GGA-PBE run on Gd7Pd3 (P63mc) finished: largest atomic moment = 7.17 μB, magnetisation = 2.22 T, size of the spin polarisation at Fermi level = 17 %, lead of parallel spins over the best other order = 0.0 meV per magnetic atom
r²SCAN run on GdPdAl2 (Cmcm) finished: density = 6.86 g/cm³, energy above competing phases = 3 meV/atom, cohesive energy = 4.62 eV/atom, states at Fermi level = 0.37 per eV per atom
GGA-PBEsol run on cubic ordered Na₀.₇₅Li₀.₂₅H (#221) finished: volume = 12.5 Å³/atom
r2SCAN+D3(BJ) run on 2H-tin(IV) sulfide, +2% equibiaxial strain in (0001) finished: calculated band gap = 1.52 eV; vs measured: unstrained SnS2 (P-3m1): band gap 2.2 eV (298 K, direct)
r²SCAN run on hexagonal TlGd₂N (#194) finished: density = 9.97 g/cm³, energy above competing phases = 52 meV/atom, cohesive energy = 4.81 eV/atom, states at Fermi level = 0.30 per eV per atom
LAK run on tetragonal ordered ScSb₀.₅P₀.₅ (#123) (remark: doubtful: it includes the strain energy of another functional's geometry) finished: energy of mixing from ScSb and ScP in the Fm-3m structure = 148.1 meV/atom
MACE-MPA-0+D3(BJ) (machine-learned potential) run on MoSeTe, two-dimensional crystal, bilayer, parallel stacking, Te over Se finished: binding energy of the two layers = 0.333 J/m²
GGA-PBE run on orthorhombic lead diiodide (#63) finished: net moment = 0.00 μB/atom
r²SCAN run on Ba3ZnO4 (R3m) finished: electronic permittivity by r2SCAN = 3.76
GGA-PBE run on NiAs-type scandium monotelluride finished: density of states within about 0.2 eV of the Fermi level = 0.828 states/eV per atom, mean Fermi velocity = 2.940 10⁵ m/s
vdW-DF3-opt2 run on YOCl (R-3m) finished: density = 4.08 g/cm³, energy above competing phases = -110 meV/atom
GGA-PBEsol run on rhombohedral HgSrO₂ (#166) finished: volume = 20.1 Å³/atom; vs measured: HgSrO2 (P3221): volume 20.14 Å³/atom (diffraction)
r²SCAN run on orthorhombic HfBe₂Ba₂O₆ (#21) finished: density = 6.18 g/cm³, energy above competing phases = 37 meV/atom, cohesive energy = 6.41 eV/atom
r²SCAN run on B-Ta2O5 (C2/c) finished: net moment = 0.00 μB/atom
SCAN run on vacancy-ordered double perovskite rubidium hexachloroplatinate(IV) (remark: doubtful: it includes the strain energy of another functional's geometry) finished: energy of formation = -1.51 eV/atom; vs measured: formation enthalpy -1245.6 kJ/mol (298 K)
r²SCAN run on trigonal Nb₂TaCN₂ (#156) finished: resistivity from phonons at 300 K (in the basal plane) = 16.39 μΩ cm, resistivity from phonons at 300 K (along c) = 95.86 μΩ cm, electron-phonon coupling constant λ = 0.308, electrons' mean free path at 300 K = 6.980 nm
BLYP run on AlTi₂N MAX phase, -3% equibiaxial strain in (0001) finished: volume = 13.2 Å³/atom
GGA-PBEsol run on trigonal GaBP₂ (#156) finished: elastic constant C33 = 310.2 GPa, elastic constant C44 = 66.51 GPa, Poisson's ratio (Hill average) = 0.206, Vickers hardness (empirical estimate) = 12.31 GPa, longitudinal speed of sound in a polycrystal = 7.611 km/s, transverse speed of sound in a polycrystal = 4.632 km/s
r2SCAN+rVV10, averaged at 300 K run on Ga5Te6Cl3 (Pm) finished: mean hole mass = 0.77 mₑ
r2SCAN+rVV10 run on rhombohedral SnPdI₆ (#146) finished: volume = 36.6 Å³/atom
HSE run on rhombohedral SnRa₃SeS₃ (#160) finished: calculated least direct gap = 2.21 eV
GGA-PBE run on FeB-type titanium monosilicide(100) surface (#62), film thickness 6.5 Å (remark: doubtful) finished: density of states within about 0.2 eV of the Fermi level = 0.561 states/eV per atom
r²SCAN run on Mg2RhPt (Fm-3m) finished: phonon-limited resistivity at 300 K = 3.6 μΩ cm
r2SCAN+rVV10 run on hexagonal Ru₂La₂Br (#187) (remark: the magnetic order is undecided) finished: net moment = 0.26 μB/atom